Calculated properties

Sc2BiSe [No. 166], lattice fixed to that of In2BiSe by PBEsol → theoretical band gap Eg 0.00 eV
K4Sr28Sn11Bi28 [P23] by HSE06 → theoretical band gap Eg 0.75 eV
AcNpN2F [No. 129] by HSE06 → theoretical band gap Eg 0.00 eV
WSnSe4 [Cm] by optB88-vdW → theoretical band gap Eg 0.00 eV
MgScCu2 [No. 194], (10-10) face, 3.8 Å thick film by HSE06 → theoretical band gap Eg 0.00 eV
Ho5CuS4 [No. 12] by HSE06 (remark: 4f levels left out) → theoretical band gap Eg 0.00 eV
CaCN2 [R-3m] by r²SCAN+rVV10 → theoretical band gap Eg 3.94 eV
Sr2MgSi2O7 [P21/c] by HSE06 → theoretical band gap Eg 6.32 eV [expt.: Sr2MgSi2O7 (P-421m): optical gap 7.0 eV (roughly, between 10 K and room temperature, from the excitation spectra of Eu²⁺)]
KCu4S4 [No. 164] by r²SCAN → theoretical band gap Eg 0.00 eV
C16H20CoN14S2 [P-1] by HSE06 → theoretical band gap Eg 3.85 eV
ordered Rb0.5Na0.5AgTe [No. 164] by HSE06 → theoretical band gap Eg 1.27 eV
C6N3S2F4 [No. 15] by r²SCAN+rVV10 → theoretical band gap Eg 1.23 eV